{"compound": "tetragonal SmNi2B2C", "space_group": "I4/mmm, No. 139", "method": "HSE06", "density of states within about 0.2 eV of the Fermi energy [states/eV per atom]": 0.232, "near-EF spin polarization [%]": 1.75, "maximum atom-resolved spin moment [Bohr magnetons]": 5.030}
{"compound": "monoclinic Nb2Te", "space_group": "C2/m, No. 12", "method": "r2SCAN", "spectral reflectance R(λ) at 450 nm [%]": 50, "spectral reflectance R(λ) at 550 nm [%]": 52, "spectral reflectance R(λ) at 633 nm [%]": 53, "spectral reflectance R(λ) at 650 nm [%]": 53}
{"compound": "cubic HfTcFeSb", "space_group": "F-43m, No. 216", "method": "r2SCAN", "formation energy from the elements [eV atom⁻¹]": -0.19}
{"compound": "Hg3Te2Cl2", "space_group": "I213", "method": "PBE0-1/3+SOC", "calculated band-gap energy [eV]": 3.96, "measured": "band gap = 2.6 eV"}
{"compound": "tetragonal FeCuAl", "space_group": "P4/nmm, No. 129", "method": "G0W0 from PBEsol", "G0W0/PBEsol hot-electron lifetime at 2 eV [fs]": 4.2, "electron λ_inel (2 eV, G₀W₀ on PBEsol) [nm]": 1.8, "electron λ_inel (5 eV, G₀W₀ on PBEsol) [nm]": 2.0, "PBEsol+G0W0 quasiparticle lifetime of holes 2 eV below the Fermi level [fs]": 3.9, "hole inelastic mean free path at 2 eV (G0W0 on top of PBEsol) [nm]": 0.8, "ratio of majority-spin to minority-spin electron inelastic mean free paths at 2 eV (G0W0 on PBEsol)": 8.3}
{"compound": "hexagonal ZrNi2Ga3", "space_group": "P6/mmm, No. 191", "method": "r2SCAN", "ρλ along the worst axis [×10⁻¹⁶ Ω m²]": 14.7}
{"compound": "hexagonal Mg2AuAl", "space_group": "P6_3/mmc, No. 194", "method": "r2SCAN", "ρ_calc [g/cm^3]": 6.10}
{"compound": "W3Ni2Ir2", "space_group": "Cmmm", "method": "r2SCAN", "formation energy from the elements [eV atom⁻¹]": -0.14}
{"compound": "monoclinic Ba3Ga10GeO20", "space_group": "C2/m, No. 12", "method": "r2SCAN", "E_above_hull [meV per atom]": 0.0, "E_coh [eV atom⁻¹]": 5.12, "ρ_calc [g/cm^3]": 5.51}
{"compound": "monoclinic CaLa2SnN", "space_group": "P2/m, No. 10", "system": "Ti atom occupying a Sn lattice site, 1 out of 6", "method": "PBEsol+DMFT", "largest paramagnetic-state d-shell local moment at long times [Bohr magnetons]": 2.068, "largest equal-time local magnetic moment of any d shell [Bohr magnetons]": 2.325}
{"compound": "trigonal AuIn2Te4", "space_group": "P3m1, No. 156", "method": "r2SCAN+rVV10", "interband ε2 at 0.5 eV": 12, "interband ε2 at 0.75 eV": 11, "interband ε2 at 1 eV": 9.8, "interband ε2 at 1.25 eV": 12, "interband ε2 at 1.5 eV": 11, "interband ε2 at 2 eV": 8.8}
{"compound": "CsCl-type VRu", "method": "RPA@PBEsol", "remark": "doubtful: it includes the strain energy of another functional's geometry", "formation energy from the elements [eV atom⁻¹]": -0.27}
{"compound": "tetragonal ZrO2", "system": "interstitial Zr", "method": "r2SCAN with HSE06 band edges", "remark": "further charges may be stable", "transition level ε(+/0) measured from the VBM [eV]": 4.17, "transition level ε(+/0) measured down from the CBM [eV]": 1.54}
{"compound": "orthorhombic Ra2OCl2", "space_group": "Ibam, No. 72", "method": "r2SCAN+rVV10", "E_above_hull [meV per atom]": 0.0, "E_coh [eV atom⁻¹]": 4.63, "ρ_calc [g/cm^3]": 5.81, "formation energy with SOC [eV atom⁻¹]": -2.862}
{"compound": "tetragonal RuIn3", "space_group": "P4_2/mnm, No. 136", "method": "r2SCAN", "length of lattice vector a [Å]": 7.025, "lattice parameter c [Å]": 7.303, "measured": "a = 6.995, c = 7.236 Å (powder X-ray diffraction)"}
{"compound": "hexagonal La2PtSe", "space_group": "P6_3/mmc, No. 194", "method": "r2SCAN+rVV10", "PDOS(EF) of lanthanum 5d orbitals per eV per atom of La": 0.38, "PDOS(EF) of lanthanum 4f orbitals per eV per atom of La": 0.038, "PDOS(EF) of platinum 5d orbitals per eV per atom of Pt": 0.035, "PDOS(EF) of selenium 4p orbitals per eV per atom of Se": 0.031}
{"compound": "cubic BP(110)/cubic GaN(110)", "method": "HSE06", "valence band step from GaN to BP [eV]": 2.10}
{"compound": "hexagonal Ba3InRu2O9 (10-10) surface", "space_group": "P6_3/mmc, No. 194", "system": "outermost layer a half-occupied layer of Ba2In2, subsurface O", "method": "r2SCAN", "site-projected magnetic moment of the outermost Ru atoms [Bohr magnetons]": 1.42}
{"compound": "K3Ac2BiS6", "space_group": "C2/m", "method": "r2SCAN shifted to the HSE06 gap+SOC", "n(589 nm, E ⊥ ab)": 2.35, "refractive index for 589 nm light polarised parallel to the b-axis": 2.54, "refractive index along the a axis at 589 nm": 2.54}
{"compound": "inverse spinel NiGa2O4", "space_group": "Imma, No. 74", "method": "r2SCAN+U", "largest local spin moment inside an integration sphere [Bohr magnetons]": 1.69, "energy of the most stable non-altermagnetic spin configuration with respect to the most stable altermagnetic one [meV per magnetic atom]": -12}
{"compound": "tetragonal LaPtBN", "space_group": "P4/nmm, No. 129", "method": "r2SCAN", "ε1 at 633 nm": 1.6, "imaginary part of the dielectric function at 633 nm": 5.5}
{"compound": "trigonal Sr2PtZn6", "space_group": "P-3m1, No. 164", "method": "r2SCAN", "density of states at the Fermi level [per eV per atom]": 0.38}
{"compound": "tetragonal Cr2NiPt9", "space_group": "P4/mmm, No. 123", "method": "r2SCAN", "mean Bader charge on chromium atoms [e]": 1.20, "mean Bader charge on nickel atoms [e]": 0.53, "mean Bader charge on platinum atoms [e]": -0.33}
{"compound": "orthorhombic KBa2NpS5", "space_group": "Immm, No. 71", "method": "r2SCAN+rVV10", "mean Bader charge on potassium atoms [e]": 0.88, "mean Bader charge on barium atoms [e]": 1.48, "mean Bader charge on neptunium atoms [e]": 2.02, "mean Bader charge on sulfur atoms [e]": -1.17}